- Mn2Fe5O12 (R3): r²SCAN+U formation enthalpy -1.6 eV per atom
- In2AlNAs2 (I-4m2): PBEsol lowest zone-centre optic mode frequency (negative when imaginary) 59.86 cm-1
- Nb3AuB4 (P-6m2): PBEsol with the coupling to phonons electronic heat capacity coefficient γ_el 14.81 mJ/(mol K²)
- RhPtAl2 (P4/mmm): PET-OMat-S (machine-learned potential) lowest zone-centre optic mode frequency (negative when imaginary) 96.66 cm-1
- AlB2-type ZrB2 (P6/mmm), -0.8% biaxial strain in the (11-20) plane: PBEsol electrical resistivity at 300 K 5 μΩ-cm; vs measured: unstrained ZrB2 (P6/mmm): resistivity 9.2 μΩ cm (298 K)
- MgCl2 (Fm-3m): PBE mass density 2.44 g/cc, signed distance to the hull of all other phases (positive above) 332 meV per atom, E_coh per atom 3.03 eV per atom; vs measured: MgCl2 (R-3m): cohesive energy 247.4 kcal/mol (298 K); MgCl2 (hexagonal, R-3m): density 2.325 g/cm³ (observed)
- B2 ScRu (Pm-3m), +1% biaxial strain in the (001) plane, other dimensions held: PBEsol ρ_0λ within the basal plane 6.456 10⁻¹⁶ Ω m², c-axis resistivity scaling figure of merit (ρ_0λ) 6.317 10⁻¹⁶ Ω m², E_strained − E_unstrained 3.515 meV per atom, average in-plane stress (tensile positive) 3.462 GPa
- KCl: PBE volume per atom 32 A^3/atom; vs measured: volume 31.15 Å³/atom (diffraction)
- Ca2PbSnTe4 (P4/mmm): r²SCAN mass density 5.73 g/cc, signed distance to the hull of all other phases (positive above) 9 meV per atom, E_coh per atom 3.56 eV per atom
- CaF2-type CoSi2: r²SCAN volume per atom 13 A^3/atom; vs measured: volume 12.87 Å³/atom (diffraction)
- YNi12 (I4/mmm), transition: Curie: PBE force theorem force-theorem Weiss temperature 250 K, spin-wave bandwidth (magnetic force theorem) 366 meV, spin-wave stiffness D from the magnetic force theorem 503 meV Å²
- CaSiP2 (I-42d): HSE06 calculated E_g 2.0 eV